We ran PBEsol on PdTe2 in P-3m1 (at 3 GPa) and found that its density of states N(E) averaged over approximately EF ± 0.2 eV is 0.473 states/eV per atom, its Fermi velocity averaged over the Fermi surface is 7.073 10⁵ m/s, its intraband plasma frequency ωp (isotropic average) is 6.139 eV, its intraband plasma energy for polarisation parallel to the basal plane is 6.291 eV, its Drude ħω_p (c-axis component) is 5.823 eV and its orientation-averaged ρλ product is 12.06 10⁻¹⁶ Ω m². Measurements on PdTe2 (P-3m1) at ambient pressure find a plasma energy of 4.5 eV (in the basal plane, 10 K, infrared reflectivity). Measurements on PdTe2 (P-3m1) find a plasma energy of 4.5 eV (roughly, in the basal plane, at a low temperature, from the optical conductivity's spectral weight, on a single crystal). When AlCuIr in P3m1 is calculated with PBEsol, the density of states N(E) averaged over approximately EF ± 0.2 eV is 0.434 states/eV per atom, the Fermi velocity averaged over the Fermi surface is 5.558 10⁵ m/s, the GH is 83.23 GPa, the Young's modulus (Voigt–Reuss–Hill average) is 218.7 GPa, the c11 is 332.0 GPa and the c12 is 132.6 GPa. When FeSi-type TcSi is calculated with LDA, the density of states N(E) averaged over approximately EF ± 0.2 eV is 0.700 states/eV per atom. We ran PBE on Dy₂O₂Te in I4/mmm (biaxially strained by -0.75% in the (001) plane) and found that its density of states N(E) averaged over approximately EF ± 0.2 eV is 2.612 states/eV per atom, its spin polarization P close to the Fermi level is -94.58 %, its maximum atom-resolved spin moment is 4.738 μ_B, its strain energy Es is 1.301 meV atom⁻¹ and its avg. in-plane stress (+ = tension) is -1.315 GPa. We ran WC on PdBa₂O₃ in Immm and found that its density of states N(E) averaged over approximately EF ± 0.2 eV is 0.158 states/eV per atom. We ran PBEsol on Nb in Im-3m (at 6 GPa) and found that its density of states N(E) averaged over approximately EF ± 0.2 eV is 1.444 states/eV per atom and its Fermi velocity averaged over the Fermi surface is 5.863 10⁵ m/s. When TaKS₃ in Pm-3m is calculated with PBE, the density of states N(E) averaged over approximately EF ± 0.2 eV is 0.339 states/eV per atom. When hcp Zn is calculated with LDA, the density of states N(E) averaged over approximately EF ± 0.2 eV is 0.187 states/eV per atom and the Fermi velocity averaged over the Fermi surface is 14.90 10⁵ m/s. When TiTaCN in P4/mmm is calculated with LDA, the density of states N(E) averaged over approximately EF ± 0.2 eV is 0.330 states/eV per atom and the Fermi velocity averaged over the Fermi surface is 8.161 10⁵ m/s. When TaAgPtRu in F-43m is calculated with PBEsol (remark: doubtful), the density of states N(E) averaged over approximately EF ± 0.2 eV is 0.200 states/eV per atom. We ran revPBE on Ga₂PSb in P3m1 (at the lattice parameters of In₂PSb) and found that its density of states N(E) averaged over approximately EF ± 0.2 eV is 0.082 states/eV per atom. When InCuPt₂ in P4/mmm is calculated with optB88-vdW, the density of states N(E) averaged over approximately EF ± 0.2 eV is 0.264 states/eV per atom and the Fermi velocity averaged over the Fermi surface is 6.135 10⁵ m/s. We ran r²SCAN on Ti2CAs in R-3m and found that its density of states N(E) averaged over approximately EF ± 0.2 eV is 0.587 states/eV per atom, its Fermi velocity averaged over the Fermi surface is 3.573 10⁵ m/s, its GH is 87.14 GPa, its Young's modulus (Voigt–Reuss–Hill average) is 224.6 GPa, its c11 is 269.4 GPa and its c12 is 133.1 GPa. We ran revPBE on bcc V (at p = 12 GPa) and found that its density of states N(E) averaged over approximately EF ± 0.2 eV is 1.609 states/eV per atom, its Fermi velocity averaged over the Fermi surface is 4.344 10⁵ m/s, its intraband plasma frequency ωp (isotropic average) is 8.900 eV and its orientation-averaged ρλ product is 3.202 10⁻¹⁶ Ω m². As measured, V (Im-3m) at ambient pressure has a plasma energy of 4.9 eV (295 K, Drude fit). When SnAs in I4mm is calculated with PBE, the density of states N(E) averaged over approximately EF ± 0.2 eV is 0.281 states/eV per atom, the Fermi velocity averaged over the Fermi surface is 12.69 10⁵ m/s, the intraband plasma frequency ωp (isotropic average) is 6.913 eV, the intraband plasma energy for polarisation parallel to the basal plane is 8.271 eV, the Drude ħω_p (c-axis component) is 2.557 eV and the orientation-averaged ρλ product is 13.47 10⁻¹⁶ Ω m². We ran PBE on AgNi₂Ge in Fm-3m and found that its density of states N(E) averaged over approximately EF ± 0.2 eV is 0.580 states/eV per atom and its Fermi velocity averaged over the Fermi surface is 5.662 10⁵ m/s. We ran r²SCAN on B2 ScMg and found that its density of states N(E) averaged over approximately EF ± 0.2 eV is 1.061 states/eV per atom and its Fermi velocity averaged over the Fermi surface is 3.626 10⁵ m/s. We ran SCAN on ReSi in P213 and found that its density of states N(E) averaged over approximately EF ± 0.2 eV is 0.615 states/eV per atom. We ran LDA on Pb₂Si in Fm-3m and found that its density of states N(E) averaged over approximately EF ± 0.2 eV is 0.431 states/eV per atom and its Fermi velocity averaged over the Fermi surface is 8.226 10⁵ m/s. When Mg₄Ba in I4/mmm is calculated with r²SCAN, the density of states N(E) averaged over approximately EF ± 0.2 eV is 0.770 states/eV per atom. When L12 Ni₃Si (uniaxially strained by -0.8% along [111]) is calculated with PBEsol (remark: doubtful), the density of states N(E) averaged over approximately EF ± 0.2 eV is 0.455 states/eV per atom. We ran PBE on Ni₂LaSi₂ in I4/mmm and found that its density of states N(E) averaged over approximately EF ± 0.2 eV is 0.769 states/eV per atom. When sederholmite (NiSe) is calculated with r²SCAN, the density of states N(E) averaged over approximately EF ± 0.2 eV is 0.607 states/eV per atom, the GH is 23.97 GPa, the Young's modulus (Voigt–Reuss–Hill average) is 67.61 GPa, the c11 is 170.8 GPa, the c12 is 125.0 GPa and the c13 is 91.57 GPa. When LiRhAl2 in Fm-3m (on the lattice of LiRhGa2) is calculated with vdW-DF-cx, the density of states N(E) averaged over approximately EF ± 0.2 eV is 0.372 states/eV per atom and the Fermi velocity averaged over the Fermi surface is 8.115 10⁵ m/s.